DFT results

Compound, Space group, Case, Theory, Result, measured
Ba5P2, C2/c, -, r²SCAN+rVV10, volume 40 Å³/atom, -
lithium nitrate (LiNO3), R-3c, "(10-11) slab, outermost layer a half-occupied layer of LiO2, subsurface NO, from the bulk band edges", HSE, surface electron affinity 3.3 eV, -
Cs2PbF6, P-3m1, at 1.5 GPa, r²SCAN, lattice constant a 6.338 Å; lattice constant c 4.880 Å; density 5.741 g/cm³; mean distance to the nearest neighbour 2.285 Å; shortest distance from F to its first shell of neighbours 2.076 Å; longest distance from F to its first shell of neighbours 2.076 Å, -
ZnSiAsP, I212121, -, r²SCAN, bulk modulus 86 GPa, -
MgSnVF6, P-31c, -, r²SCAN+U, "sizes of spin moments (with spin-orbit coupling, V) 2.28 μB; net spin moment (with spin-orbit coupling) 3.00 μB per formula unit", -
Rb2SeO4, Pnma, -, r²SCAN, highest phonon frequency 909 cm-1; highest longitudinal phonon frequency at gamma 909 cm-1; mean phonon frequency 302 cm-1; Debye temperature of the mean phonon frequency 579 K; widest phonon gap 405 cm-1; zero point energy 56.1 meV/atom, -
germanium diphosphide (GeP2), Pbam, H in an interstitial position (H_{i}), HSE, transition level above valence band (+1/-1) 1.24 eV; transition level below conduction band (+1/-1) 0.40 eV, -
Ba2Pt6InGe, C2/m, -, r²SCAN, wavelength (dip in reflectance) 740 nm; reflectance (dip in reflectance) 50 %, -
gadolinium calcium oxoborate (Ca4GdO(BO3)3), Cm, -, r²SCANh, calculated least direct gap 5.94 eV, -
WMn2Ge, P4/mmm, +2.25% (001) biaxial strain, SCAN, reflectance at 589 nm 63.85 %; refractive index at 589 nm 4.730; extinction coefficient at 589 nm 4.417; refractive index at 193 nm 1.605; extinction coefficient at 193 nm 3.070, -
Al2ZrS5, P-3m1, -, r²SCAN+rVV10, formation energy -1.4 eV/atom, -
C12H8CdN2O5, P-1, -, r²SCAN+rVV10 shifted to the HSE06 gap, refractive index at long wavelengths 1.86; electronic permittivity 3.45; refractive index at 589 nm 1.93; birefringence at long wavelengths 0.410; birefringence at 589 nm 0.502; Abbe number 15, -
MgMnV2O8, C2/m, -, r²SCAN+U, shear modulus 57 GPa; Young's modulus 142 GPa, -
rock-salt rubidium chloride, -, -, BEEF-vdW, formation energy -2.1 eV/atom, "formation enthalpy = -430.5 kJ/mol (298 K, thermochemical table)"
Ag2GaAsSe4, I-4, -, r²SCAN+rVV10, density 5.39 g/cm³, -
Al2CS, R-3m, -, rev-vdW-DF2, magnetic moment 0.0 μB/atom, -
CaIr2Ge2, P4/nmm, -, r²SCAN, mean Bader charge (Ca) 1.45 e; mean Bader charge (Ir) -1.09 e; mean Bader charge (Ge) 0.36 e, -
AgFeSb, P4/nmm, -, PET-OMat-S (machine-learned potential), lowest optical phonon at the zone centre (negative if imaginary) 59.76 cm⁻¹, -
SrAg2ZnIn, Imm2, -, r²SCAN, states at the Fermi level 0.40 per eV per atom, -
LaAg2In2, I4/mmm, -, r²SCAN, "electrons per atom (filled shells, In 5s) 1.2; band centre from the Fermi level (filled shells, In 5s) -5.81 eV; electrons per atom (filled shells, In 5p) 2.5; band centre from the Fermi level (filled shells, In 5p) -2.16 eV", -
CaRuF5, P21/c, -, r²SCAN, bulk over shear modulus 2.12; longitudinal sound speed 4.75 km/s; transverse sound speed 2.56 km/s; mean sound speed 2.85 km/s; Debye temperature 348 K; minimum lattice thermal conductivity 0.92 W/(m K), -
NaBr(100) on a BaHfN2(001) substrate, -, -, r²SCAN+rVV10, work of separation 0.627 J/m²; shortest distance across 2.83 Å; interface dipole 1.97 eV, -
Sr4SbI5, C2/m, -, r²SCAN+rVV10, bulk modulus 18 GPa, -
NaSrPS4, P21/m, -, derived from diffusion Monte Carlo on cohesion (with LDA's fixed nodes) and from the RPA on formation and cohesion (on r²SCAN's orbitals), shortfall of the RPA's cohesive energy 0.10 eV per atom, -